According to rVV10, a sheet of ZrSSe (P2/m) (2 layers) has an energy of cleavage of 0.4 J/m².
According to r2SCAN, VCoRuIr intermetallic (#47) has a log-log slope of magnetic moment versus volume of 4.31 and a bulk modulus under hydrostatic loading of 270 GPa.
At the r²SCAN+rVV10 level, the 119Sn Mössbauer effect in Cs₂SnTe₂Se (#12) shows a Sn Mössbauer isomer shift with respect to CaSnO₃ or SnO₂ of 1.67 mm/s, a Sn Mössbauer ΔEQ of 1.10 mm/s, an EFG Vzz (Sn) of -12.2 ×10²¹ V/m² and a quadrupole asymmetry parameter for tin of 0.74.
According to r2SCAN, V₅S₈ (vanadium sulfide) (#12) (under biaxial strain of +0.5% in the (100) plane) has an a-axis length of 11.29 angstrom, a unit-cell edge length b of 6.962 angstrom, a cell parameter along the c axis of 8.044 angstrom, a mass density of 3.702 g/cc, an average distance from each atom to its closest neighbor of 2.369 angstrom and a shortest S–neighbor distance in the first coordination shell of 2.290 angstrom. When V5S8 (C2/m) is measured, b = 6.65 Å (powder X-ray diffraction, on the paper's own axes). When unstrained V5S8 (C2/m) is measured, the density is 3.9 g/cm³ (single crystal, F2/m setting, measured density).
At the HSE06 level, ScIn₂AuO₆ (scandium indium gold oxide) (#2) shows a computed direct gap Eg,dir of 3.460 eV.
According to r2SCAN, BaPd4Ag8 (I4/mmm) has a computed band gap of 0.0 eV.
According to r²SCAN with HSE06 band edges, an As antisite on the S site in Na₃AsS₃ (#198) has a number of unpaired electrons per defect of charge +3 of 0.00, a number of unpaired electrons per defect of charge +2 of 1, a number of unpaired electrons per defect of charge +1 of 0.00, a number of unpaired electrons per defect of charge 0 of 1 and a number of unpaired electrons per defect of charge -1 of 0.00.
At the SevenNet-l3i5 (machine-learned potential) level, ScTaB4 (Immm) shows a ΔHf of -0.9 eV per atom.
At the r2SCAN level, Cs₂PdBi₂ intermetallic (#63) shows a mass density of 6.29 g/cc, an E_compound − E_competing phases of -47 meV/atom and an energy of cohesion of 2.51 eV per atom.
At the r2SCAN level, Re₆IrPd intermetallic (#187) shows an average Bader charge of Re of 0.24 e, an average Bader charge of Ir of -0.88 e and an average Bader charge of Pd of -0.56 e.
At the PBEsol level, ZnSiN2 (I-42d) shows a frequency of the lowest Γ-point optical mode (negative values denote imaginary frequencies) of 179.0 cm^-1, a ⟨ε∞⟩ of 5.226, an orientation-averaged phonon thermal conductivity at room temperature of 53.82 W/mK, a κ_lat ⊥ c at room temperature of 52.82 W/mK, a κph ∥ c at room temperature of 55.84 W/mK and an isotopically pure lattice thermal conductivity κ_pure at room temperature, averaged over x, y and z of 56.61 W/mK.
At the r²SCAN+rVV10 shifted to the HSE06 gap level, LuTeCl (#59) shows a computed absorption onset energy minus bandgap of 1.10 eV, a photon energy hν at the 10 per micron onset of direct absorption of 3.20 eV, an α at 589 nm (direct transitions only) of 0.00 per μm and a theoretical maximum power conversion efficiency of a 0.5 μm thick solar cell from direct absorption of 3.7 %.